Computed values

RbNaCu2Se2 [P-3m1] / PBEsol (remark: without LO-TO splitting) / maximum zone-center phonon frequency (no LO-TO splitting): 201 cm^-1
monoclinic SrBOF3 [P21/c, #14] / r2SCAN (remark: without LO-TO splitting) / maximum zone-center phonon frequency (no LO-TO splitting): 1268 cm^-1
cubic BaSrGe2O6 [Fm-3m, #225] / PBEsol (remark: without LO-TO splitting) / maximum zone-center phonon frequency (no LO-TO splitting): 727 cm^-1
Ba2B2O5 [P-1] / r2SCAN (remark: without LO-TO splitting) / maximum zone-center phonon frequency (no LO-TO splitting): 1427 cm^-1
Ti3Ir2Pt [P4/mmm], -2.4% biaxial strain in the (001) plane / HSE06 (remark: without LO-TO splitting) / maximum zone-center phonon frequency (no LO-TO splitting): 308 cm^-1
AgGaGeO4 [I-4] / r2SCAN (remark: without LO-TO splitting) / maximum zone-center phonon frequency (no LO-TO splitting): 847 cm^-1
hexagonal Au3Cu2Zn3 [P-62m, #189] / PBEsol (remark: without LO-TO splitting) / maximum zone-center phonon frequency (no LO-TO splitting): 226 cm^-1
HgInAsSe [R3m] / PET-OMAD-S (machine-learned potential) (remark: without LO-TO splitting) / maximum zone-center phonon frequency (no LO-TO splitting): 215 cm^-1
hexagonal tungsten monocarbide [P-6m2, #187] / AM05 (remark: without LO-TO splitting) / maximum zone-center phonon frequency (no LO-TO splitting): 639 cm^-1
Al3P2As [P3m1], +0.75% uniaxial strain along [1-100] / r2SCAN (remark: without LO-TO splitting) / maximum zone-center phonon frequency (no LO-TO splitting): 443 cm^-1
Sn6GeSi3 [R3m] / PET-OMAD-S (machine-learned potential) (remark: without LO-TO splitting) / maximum zone-center phonon frequency (no LO-TO splitting): 367 cm^-1
KLaAg2I6 [R3] / r2SCAN (remark: without LO-TO splitting) / maximum zone-center phonon frequency (no LO-TO splitting): 133 cm^-1
tetragonal Ba2NbO4 [I4/mmm, #139] / PBEsol (remark: without LO-TO splitting) / maximum zone-center phonon frequency (no LO-TO splitting): 538 cm^-1
T′-phase lanthanum copper oxide, (100) plane strained biaxially by -2.25%, remaining dimensions unchanged / CHGNet 0.3.0 (machine-learned potential) (remark: without LO-TO splitting) / maximum zone-center phonon frequency (no LO-TO splitting): 469 cm^-1; vs measured: unstrained La2CuO4 (Cmce): highest zone-centre phonon = 684 cm⁻¹ (10 K, infrared reflectance with Kramers-Kronig analysis)
monoclinic H2MgF4 [C2/m, #12] / r²SCAN+D3(BJ) (remark: without LO-TO splitting) / maximum zone-center phonon frequency (no LO-TO splitting): 2567 cm^-1
trigonal BaMgAu2V2O8 [P-3, #147] / r2SCAN (remark: without LO-TO splitting) / maximum zone-center phonon frequency (no LO-TO splitting): 884 cm^-1